| formula | space group | case | method | bulk modulus K [GPa] | measured |
|---|---|---|---|---|---|
| Hf2CoP | P21/m | - | r2SCAN meta-GGA | 174 | - |
| Mg2PdAg | P4/mmm | - | r2SCAN meta-GGA | 83 | - |
| B1 strontium telluride | - | - | HSE06+D3 | 39 | bulk modulus 40 GPa (powder, high-pressure X-ray diffraction) |
| TaMoFe4 | F-43m | - | r2SCAN meta-GGA | 204 | - |
| Fe3Al2Si3O12 | Ia-3d | - | HSE06 hybrid DFT | 175 | bulk modulus 168 GPa (almandite, garnet, 298 K, isothermal, pressure derivative fixed at 5.45, X-ray compression) |
| La5Te7 | C2/m | - | r2SCAN+rVV10 | 48 | - |
| C10H16N2O4 | P2_1 | - | r2SCAN+rVV10 | 12 | - |
| La3YS4 | C2/m | - | r2SCAN meta-GGA | 87 | - |
| ordered Mg0.25Hg0.75S0.5Se0.5 | R3m | on the lattice of MgCd3S2Se2 | r2SCAN meta-GGA | 59 | - |
| HfZrSn | P4/nmm | - | r2SCAN meta-GGA | 109 | - |
| chalcopyrite cadmium tin arsenide | - | - | r2SCAN+rVV10 | 58 | - |
| ZrTi2Rh | P4/mmm | - | r2SCAN meta-GGA | 134 | - |
| Nb5Pd | Cmmm | - | r2SCAN meta-GGA | 185 | - |
| MoRu3Al2 | P4/mmm | - | r2SCAN meta-GGA | 241 | - |
| Cd4Te3O | P-43m | - | GGA-PBEsol | 51 | - |
| Al2NP | P3m1 | - | DFT-LDA | 122 | - |
| C5H11KO8S | P21 | - | r2SCAN+rVV10 | 26 | - |
| TaNb14Fe | P4/mmm | - | r2SCAN meta-GGA | 172 | - |
| K3Pb2Cl8 | P-1 | - | r2SCAN+rVV10 | 9 | - |
| AuIrTe2 | R-3m | - | PET-OMat-S (machine-learned potential) | 79 | - |
| Cu2NiSi | F-43m | - | r2SCAN meta-GGA | 192 | - |
| MgPo2 | Pnnm | - | r2SCAN meta-GGA | 35 | - |
| Nb4AuC2Se | P-6m2 | - | r2SCAN meta-GGA | 185 | - |
| TiP | I41md | - | r2SCAN meta-GGA | 135 | - |